We ran r²SCAN+rVV10 on Cr2S3 in C2/m and found that its m_h* along the heaviest direction is 0.96 m₀, its splitting between the top two valence bands at the VBM is 0.45 eV, its minimum energy separation to the next conduction band for states near the CBM is 0.63 eV and its smallest energy separation to the next band among states near the valence band maximum is 0.03 eV.
When TlFe3Te3 in P63/m is calculated with r²SCAN+rVV10, the V/N is 22.8 Å³/atom. Experimentally, TlFe3Te3 (P63/m) has a volume of 22.84 Å³/atom (diffraction).